Simulation summary

crystal & space group & system & method & result & observed \\
\hline
triclinic C$_{34}$H$_{44}$ & P$\bar{1}$ & at p = 1.5 GPa & HSE06+D3 & volume 7.5 A^3/atom & C34H44 (P-1) at ambient pressure: volume = 8.63 Å³/atom (223 K, diffraction) \\
orthorhombic CuCaF$_{4}$ & Pnc2 & - & r2SCAN & valence-band effective DOS at 300 K 2.8e+20 per cm³; energy offset ΔE to the next same-spin valence band 0.37 eV; splitting between the highest spin-up and highest spin-down valence states 0.68 eV & - \\
Sc6NiRu & I4/mmm & - & r2SCAN & per-atom electron population of the occupied Sc(3d) states 1.9; E$_{F}$-referenced center of mass of the occupied Sc 3d partial DOS -1.38 eV; per-atom electron population of the occupied Ni(3d) states 8.8; E$_{F}$-referenced center of mass of the occupied Ni 3d partial DOS -2.44 eV; per-atom electron population of the occupied Ru(4d) states 7.6; E$_{F}$-referenced center of mass of the occupied Ru 4d partial DOS -2.33 eV & - \\
RbCuMgSe2 & Cmme & - & r²SCAN+rVV10 & elastic stiffness C44 18.4 GPa; elastic stiffness C55 13.2 GPa; elastic stiffness C66 5.6 GPa & - \\